1. CdCl2 [R-3m, #166]: hybrid DFT (HSE06) calculated least direct gap 5.13 eV, calculated band gap with spin-orbit coupling 4.91 eV; vs measured: band gap = 6.4 eV (single crystal, near-normal-incidence reflectance)
2. SrLaGaO4 [I4mm, #107]: WC electron effective mass 0.71 electron masses
3. Heusler TbCu2In: DFT (r2SCAN) plasma frequency 5.01 eV, rms Fermi velocity 7.29 ×10⁵ m/s, resistivity times mean free path 14.9 ×10⁻¹⁶ Ω m²
4. V3Ag2 [I4/mmm]: PET-OMat-S (machine-learned potential) lowest optical phonon at the zone centre (negative if imaginary) 85.32 cm⁻¹
5. Ti3Pd2Si3 [Cmcm, #63]: DFT (r2SCAN) field gradient Vzz (Pd) -2.41 ×10²¹ V/m², field gradient's asymmetry (Pd) 0.01, quadrupole coupling size (Pd) 38.5 MHz, highest NQR line (Pd) 11.5 MHz
6. HfPtAu2 [Pmmn, #59]: DFT (r2SCAN) unscreened plasma energy of free electrons 4.33 eV, least unscreened plasma energy over polarisations 3.66 eV, lowest plasmon 12.49 eV, sunlight absorbed by an opaque piece 48 %, daylight through a 10 nm film 26 %, width of hyperbolic range 0.00 eV
7. C26H32F2S2 [P-1, #2]: r2SCAN+rVV10 shifted to the HSE06 gap calculated onset above band gap 0.00 eV, onset of direct absorption at 10 per μm 2.99 eV, direct absorption at 589 nm 0.00 per μm, efficiency of an ideal solar cell 0.5 μm thick by direct absorption 3.8 %
8. LaCeN2I [P21/m, #11]: r2SCAN with spin–orbit coupling valence spin splitting 0.00 meV, valence spin splitting coefficient α 0.00 eV Å, conduction spin splitting 0.00 meV, conduction spin splitting coefficient α 0.00 eV Å
9. Na2V3Br8 [R-3m]: r2SCAN+U+rVV10 electron effective mass 2.30 electron masses
10. La2CoGeO6 [P21/c], at 300 K: r2SCAN+U cubic forces at classical thermal displacements percent of harmonic 14, four phonon percent of heat carrying phonons scattering 5, tunnelling percent of conductivity 11
11. Na2LiMnCl6 [P1, #1]: r2SCAN+U field gradient Vzz (Li) -0.153 ×10²¹ V/m², field gradient's asymmetry (Li) 0.12, quadrupole coupling size (Li) 0.148 MHz, highest NQR line (Li) 0.074 MHz, field gradient Vzz (Mn) -2.78 ×10²¹ V/m², field gradient's asymmetry (Mn) 0.03
12. ZnGeO3 [Pca21, #29]: DFT (r2SCAN) formation energy -1.7 eV per atom
13. Ti5NbC3 [C2/m]: DFT (r2SCAN) elastic constant (C44) 99.0 GPa, elastic constant (C55) 147 GPa, elastic constant (C66) 94.9 GPa, elastic constant (C15) -8.5 GPa, elastic constant (C25) 11.3 GPa, elastic constant (C35) -0.7 GPa
14. TiIrGa5 [P4/mmm, #123]: DFT (r2SCAN) resistivity times mean free path along worst axis 21.2 ×10⁻¹⁶ Ω m²
15. Sr3Mg3Sn8 [Immm, #71]: DFT (r2SCAN) wavelength (dip in reflectance) 720 nm, reflectance (dip in reflectance) 58 %
16. pyrite-type PtBi2 [Pa-3, #205]: r2SCAN+rVV10 bulk modulus 98 GPa
17. CuRuO4 [P21/c, #14]: r2SCAN+rVV10 largest atomic moment 0.73 μB, magnetisation 0.00 T, size of the spin polarisation at Fermi level 0.00 %, lead of parallel spins over the best other order -26.4 meV per magnetic atom
18. VS [P63mc, #186]: optPBE-vdW (remark: doubtful: it includes the strain energy of another functional's geometry) energy relative to the Pnma structure 363.7 meV/atom
19. ZrTaP [Pnma, #62]: DFT (r2SCAN) mean Bader charge (Zr) 1.35 e, mean Bader charge (Ta) 0.43 e, mean Bader charge (P) -1.78 e
20. SrGaGe [P63/mmc, #194]: DFT (r2SCAN) (remark: metallic, and in good metals electrons carry most of the heat) electronic thermal conductivity by Wiedemann Franz at 300 K 7.0 W/(m K), bulk over shear modulus 1.28, longitudinal sound speed 4.50 km/s, transverse sound speed 2.79 km/s, mean sound speed 3.07 km/s, Debye temperature 313 K, minimum lattice thermal conductivity 0.66 W/(m K); vs measured: SrGaGe (alloy, P6/mmm): Debye temperature = 250 K (calorimetric, T^3 term of normal-state low-temperature heat capacity)
21. Eu2Mo2O7 [R-3m, #166]: r2SCAN+U mean Bader charge (Eu) 2.00 e, mean Bader charge (Mo) 2.47 e, mean Bader charge (O) -1.28 e
22. Sr2Rh3Sb4 [Fmmm, #69]: DFT (r2SCAN) mean Bader basin volume (Sr) 19.4 Å³, mean Bader basin volume (Rh) 21.2 Å³, mean Bader basin volume (Sb) 28.6 Å³
23. Dy3GaS6 [Cmc21, #36], (010) slab, top layer 2 S, then S: DFT (r2SCAN) (remark: 4f levels left out) filled surface states above valence top 1.12 eV, tensile surface stress averaged over directions -0.8 N/m
24. CuInSiSe4 [I-4, #82]: r2SCAN+rVV10 shifted to the HSE06 gap refractive index at long wavelengths 2.66, electronic permittivity 7.09, refractive index at 589 nm 2.98, birefringence at long wavelengths 0.059, birefringence at 589 nm 0.117, onset of direct absorption at 1 per μm 2.22 eV